Simulation summary

Within r2SCAN+rVV10, NaTl2In3Br6 in C2/m is found to have an electron mass (along b) of 0.29 m_e, an electron mass (along [101]) of 0.36 m_e and an electron mass (at 3° from [10−1]) of 0.53 m_e. Within DFT-PBEsol, Sr2NiAuP2 in P-6m2 is found to have a lowest optical phonon at the zone centre (negative if imaginary) of 69.67 cm⁻¹. Within r2SCAN with HSE06 band edges, the O self-interstitial in Ba7Zr(BO3)6 in R-3 (remark: further charges may be stable) is found to have a unpaired electrons (charge +1) of 1, a unpaired electrons (charge 0) of 0.00 and a unpaired electrons (charge -2) of 0.00. La4PtSe3 in Cmmm was studied in r2SCAN+rVV10, where its states at Fermi level with spin-orbit coupling equals 0.62 per eV per atom. Within SevenNet-l3i5 (machine-learned potential), MoRu2Ni in P4/mmm (ε_[100] = -0.8%, uniaxial) is found to have an energy relative to the unstrained cell of 0.519 meV/atom and a uniaxial stress, positive in tension of -1.503 GPa. La3Mg3PtAu2 in P-62m was studied in DFT-r2SCAN, where its absorption of a small sphere in water (400 to 700 nm) equals 27 μm²/μm³ and its absorption of a small sphere in water (700 to 1350 nm) equals 6.0 μm²/μm³. GdCuMnGe2 in I-4m2 was studied in PET-OMat-S (machine-learned potential), where its lowest optical phonon at the zone centre (negative if imaginary) equals 88.67 cm⁻¹. Within DFT-r2SCAN, Hf2ZrZn6 in P6/mmm is found to have a volume of 16.7 Å³ per atom. CaMgSi2P4 in I-4 was studied in DFT-r2SCAN, where its mean longitudinal polar phonon equals 36 meV. Cu9Ti2O6(B2O5)2(BO3)2 in P-1 was studied in DFT-r2SCAN, where its shear modulus equals 35.6 GPa, its Young's modulus equals 91.5 GPa, its Poisson ratio equals 0.28, its density equals 4.19 g/cm³, its hydrostatic bulk modulus equals 37.3 GPa and its universal anisotropy index equals 11. Within revTPSS, Heusler Ni2HfGa is found to have a volume of 13.4 Å³ per atom. Experimentally, Ni2HfGa (Fm-3m) has a volume of 13.81 Å³/atom (diffraction). Within DFT-r2SCAN, a dilute Si impurity in Hf6CO in P-31c (remark: it replaces O) is found to have a heat of solution at saturation of 3.00 eV and a change of volume of 17.4 Å³ per solute atom.